Formula & Symmetry & Method & Remark & Formation energy per atom [eV atom⁻¹] & observed \\
\hline
La4PS7 & No. 115 & GAM & doubtful: it includes the strain energy of another functional's geometry & -1.30 & - \\
Y4Ni3Ir & No. 25 & DFT (r2SCAN) & - & -0.51 & - \\
pyrite-type OsSe2 & - & revTPSS & - & -0.14 & formation enthalpy -136 kJ/mol (powder, 298 K, torsion effusion decomposition pressures) \\
Cs3VO2S2 & No. 44 & DFT (r2SCAN) & - & -1.88 & - \\
ordered LiMg0.5Cd0.5Sb & No. 115 & DFT (LDA) & doubtful: it includes the strain energy of another functional's geometry & -0.48 & - \\
GdVO4 & I41/amd & optB88-vdW & - & -3.27 & - \\
Rb2ZrClI3Br2 & No. 8 & r2SCAN+rVV10+SOC & - & -1.91 & - \\
Au4Cu & No. 139 & DFT (r2SCAN) & - & -0.03 & - \\